Computed values

Pnnm CuSe₂(010) grown on R-3m Bi(01-12) / r²SCAN+rVV10 / work of separation 0.488 J/m^2 / shortest interfacial contact distance 3.06 angstrom / work function difference (CuSe₂ minus Bi) 1.07 eV
pyrargyrite (silver thioantimonite) / DFT-HSE06 / heat of formation -0.22 eV/atom; vs expt.: formation enthalpy -141 kJ/mol, or -0.209 eV per atom (at 298 K, by electromotive force measurements)
ordered ScSI₀.₅Cl₀.₅ (Pmm2) / r²SCAN+rVV10 / electron band mass 1.90 m_0
BaMgRhIn₂ (P4/mmm) / DFT-r2SCAN / volume-normalized absorption cross section of a small nanosphere in water (400–700 nm) 14 μm²/μm³ / volume-normalized absorption cross section of a small nanosphere in water (700–1350 nm) 5.3 μm²/μm³
La₅Nb₂O₁₂ (C2/m) / DFT-r2SCAN / G 56 GPa / tensile modulus 148 GPa
Sc3GeTe2 (C2/c), Sb substituting for Ge, 1 in 6 / DFT-PBEsol / ΔE_sub -0.14 eV
Ba₂MoO₄ (I4/mmm) / Meep, on r²SCAN / wire-grid extinction ratio (ER) at λ = 193 nm 23.8 dB / wire-grid polarizer transmittance at 193 nm 34 %
zinc sulfide (P6₃mc) / DFT-r2SCAN / m* of holes parallel to the (001) plane 1.2 m_0 / effective mass of holes in the c direction 1.6 m_0; vs expt.: ZnS (wurtzite, P63mc): hole mass 0.48 m_e (in the basal plane, A valence band), hole mass 1.4 m_e (along c)
Fm-3m Li₂Te(110) grown on Fm-3m BaS(100) / r²SCAN+rVV10 / work of separation 0.548 J/m^2 / shortest interfacial contact distance 2.53 angstrom / interface dipole barrier 1.56 eV
EuBiO₂F (P2₁/m) / DFT-r2SCAN / average partial charge on europium by Bader partitioning 1.85 e / average partial charge on bismuth by Bader partitioning 1.59 e / average partial charge on oxygen by Bader partitioning -1.30 e / average partial charge on fluorine by Bader partitioning -0.85 e
Cs₃CoO₃ (Cmcm) / r²SCAN+U+rVV10 / E_hull 0.0 meV atom⁻¹ / mass per unit volume 4.90 g/cm³
Ru₃Ir₅ (Cmmm) / DFT-r2SCAN / atomic volume 13.9 Å³ per atom